Computed values

With DFT (PBEsol), we obtain for the Ca-Mg-In compound CaMgIn [P4/nmm, #129] (at 3 GPa) a lowest Γ-point phonon frequency excluding acoustic modes (imaginary reported as negative) of 74.88 cm⁻¹.

Calculations on hexagonal close-packed iridium (+2.4% biaxial strain in the (11-20) plane) with MEAM (force field) yield a lowest Γ-point phonon frequency excluding acoustic modes (imaginary reported as negative) of 133.5 cm⁻¹.

Calculations on PtLaAsO6 [P312, #149] with DFT (LDA) yield a lowest Γ-point phonon frequency excluding acoustic modes (imaginary reported as negative) of 123.3 cm⁻¹, an average high-frequency dielectric constant of 5.052, a long-wavelength index of refraction (isotropic average) of 2.248 and a refractive index difference ne − no of -0.241.

With rev-vdW-DF2, we obtain for Ti3TeSe5 [P31m] a lowest Γ-point phonon frequency excluding acoustic modes (imaginary reported as negative) of 94.65 cm⁻¹.

With hybrid DFT (HSE06), we obtain for tungsten silicide (WSi) [P4/nmm, #129] (+1% uniaxial strain along [100]) a lowest Γ-point phonon frequency excluding acoustic modes (imaginary reported as negative) of 174.5 cm⁻¹.

Calculations on ZnCd2Se3 [P3m1] (-3% uniaxial strain along [0001], other dimensions held) with DFT (PBEsol) yield a lowest Γ-point phonon frequency excluding acoustic modes (imaginary reported as negative) of 21.14 cm⁻¹.

With rVV10, we obtain for ordered Zr0.75Ti0.25Se0.5Te1.5 [P2/m, #10] (+1% biaxial strain in the (001) plane) a lowest Γ-point phonon frequency excluding acoustic modes (imaginary reported as negative) of 25.93 cm⁻¹.

With DFT (r2SCAN), we obtain for magnesium lanthanum vanadium oxide (MgLa2VO6) [R-3, #148] a lowest Γ-point phonon frequency excluding acoustic modes (imaginary reported as negative) of 48.87 cm⁻¹.

Calculations on sodium silver indium selenide (Na2AgInSe2) [P-6m2, #187] with DFT (LDA) yield a lowest Γ-point phonon frequency excluding acoustic modes (imaginary reported as negative) of -51.75 cm⁻¹.

Calculations on the Hf-Fe-Cu compound Hf2FeCu [Fm-3m, #225] with PET-OMat-S (machine-learned potential) yield a lowest Γ-point phonon frequency excluding acoustic modes (imaginary reported as negative) of 113.1 cm⁻¹.

With PET-OMat-S (machine-learned potential), we obtain for the Pd-Sn compound Pd5Sn [C2/m, #12] (-1.5% biaxial strain in the (010) plane) a lowest Γ-point phonon frequency excluding acoustic modes (imaginary reported as negative) of 95.34 cm⁻¹.

Calculations on BaRh2Sn [R-3m] with hybrid DFT (HSE06) yield a lowest Γ-point phonon frequency excluding acoustic modes (imaginary reported as negative) of 57.81 cm⁻¹.

With PET-OMat-S (machine-learned potential), we obtain for Cd2AgBO4 [I-42m, #121] (on the lattice of AgZn2BO4) a lowest Γ-point phonon frequency excluding acoustic modes (imaginary reported as negative) of -93.00 cm⁻¹.

With DFT (PBEsol), we obtain for magnesium thiogallate (MgGa2S4) [Cmcm, #63] a lowest Γ-point phonon frequency excluding acoustic modes (imaginary reported as negative) of -102.8 cm⁻¹.

With PET-MAD-S 1.6+D3(BJ) (machine-learned potential), we obtain for Sn3S4Se2 [C2/m, #12] (-4.5% uniaxial strain along [010], other dimensions held) a lowest Γ-point phonon frequency excluding acoustic modes (imaginary reported as negative) of 50.07 cm⁻¹.

Calculations on NaTl4Br3I2 [C2/m] with hybrid DFT (HSE06) yield a lowest Γ-point phonon frequency excluding acoustic modes (imaginary reported as negative) of 19.47 cm⁻¹.

Calculations on HfTiNS [P63mc] with MACE-MPA-0 (machine-learned potential) yield a lowest Γ-point phonon frequency excluding acoustic modes (imaginary reported as negative) of 60.60 cm⁻¹.

Calculations on Hg3SeTe2 [I-4m2, #119] (-2.25% uniaxial strain along [100]) with PET-OMAD-S (machine-learned potential) yield a lowest Γ-point phonon frequency excluding acoustic modes (imaginary reported as negative) of 12.37 cm⁻¹.

With HISS, we obtain for ordered PbSe0.5Te0.5 [P4/nmm, #129] (+0.8% biaxial strain in the (001) plane) a lowest Γ-point phonon frequency excluding acoustic modes (imaginary reported as negative) of -54.16 cm⁻¹.

With MACE-MPA-0 (machine-learned potential), we obtain for the Ca-Pd-Al compound CaPdAl6 [P4/mmm, #123] a lowest Γ-point phonon frequency excluding acoustic modes (imaginary reported as negative) of 94.29 cm⁻¹.

With DFT (r2SCAN), we obtain for the Pd-Ag compound PdAg [C2/m, #12] a lowest Γ-point phonon frequency excluding acoustic modes (imaginary reported as negative) of 81.66 cm⁻¹.

Calculations on alpha-quartz GeO2 [P3121] (+3% biaxial strain in the (0001) plane) with DFT (PBEsol) yield a lowest Γ-point phonon frequency excluding acoustic modes (imaginary reported as negative) of 103.8 cm⁻¹, an average high-frequency dielectric constant of 3.123, a long-wavelength index of refraction (isotropic average) of 1.767 and a refractive index difference ne − no of 0.015. As measured, unstrained GeO2 (P42/mnm) has an electronic permittivity of 4.1 (in the basal plane). As measured, unstrained GeO2 (hexagonal, P3121) has a size of the birefringence of 0.04. As measured, unstrained GeO2 (quartz, P3121) has a refractive index of 1.735.

Calculations on Mg4GeSe5 [I4/m] (+1.5% biaxial strain in the (001) plane) with DFT (r2SCAN) yield a lowest Γ-point phonon frequency excluding acoustic modes (imaginary reported as negative) of -54.15 cm⁻¹.

With PET-MAD-S 1.6 (machine-learned potential), we obtain for ZnCd4S2Se3 [R3m] a lowest Γ-point phonon frequency excluding acoustic modes (imaginary reported as negative) of 24.89 cm⁻¹.

With MACE-MPA-0 (machine-learned potential), we obtain for indium bismuth oxide (InBiO4) [P2/c, #13] a lowest Γ-point phonon frequency excluding acoustic modes (imaginary reported as negative) of 94.87 cm⁻¹.

With DFT (r2SCAN), we obtain for barium silver antimonide (Ba2AgSb) [R3m, #160] a lowest Γ-point phonon frequency excluding acoustic modes (imaginary reported as negative) of 48.45 cm⁻¹, an average lattice thermal conductivity at 300 K of 0.498 W/(m K), a κ_lat ⊥ c at 300 K of 0.564 W/(m K), a lattice thermal conductivity in the c direction at 300 K of 0.367 W/(m K) and an average κL at 300 K (isotopically pure) of 0.499 W/(m K).

Calculations on the Zn-Sn compound Zn3Sn [R-3m, #166] with PET-OMat-S (machine-learned potential) yield a lowest Γ-point phonon frequency excluding acoustic modes (imaginary reported as negative) of 42.38 cm⁻¹.

With DFT (r2SCAN), we obtain for ordered Sr0.5Ca0.5RuSi0.25Ge0.75 [I4mm, #107] (+2.4% biaxial strain in the (001) plane, other dimensions held) a lowest Γ-point phonon frequency excluding acoustic modes (imaginary reported as negative) of 96.16 cm⁻¹.

With hybrid DFT (HSE06), we obtain for nickel silver nitride (Ni3AgN) [Pm-3m, #221] (-3% biaxial strain in the (001) plane) a lowest Γ-point phonon frequency excluding acoustic modes (imaginary reported as negative) of 146.0 cm⁻¹.

Calculations on lanthanum tantalate (LaTaO4) [I4_1/a, #88] (+3.6% biaxial strain in the (001) plane) with DFT (r2SCAN) yield a lowest Γ-point phonon frequency excluding acoustic modes (imaginary reported as negative) of 84.78 cm⁻¹.

With DFT (r2SCAN), we obtain for barium lanthanum tin oxide (BaLa2SnO6) [R3, #146] (+3% uniaxial strain along [0001], other dimensions held) a lowest Γ-point phonon frequency excluding acoustic modes (imaginary reported as negative) of 68.09 cm⁻¹, an average high-frequency dielectric constant of 3.982, a long-wavelength index of refraction (isotropic average) of 1.996 and a refractive index difference ne − no of -0.064.

With DFT (PBEsol), we obtain for the Ti-Nb-Co compound Ti4NbCo [P4/mmm, #123] (+4.5% shear strain between [001] and [100]) a lowest Γ-point phonon frequency excluding acoustic modes (imaginary reported as negative) of 84.53 cm⁻¹.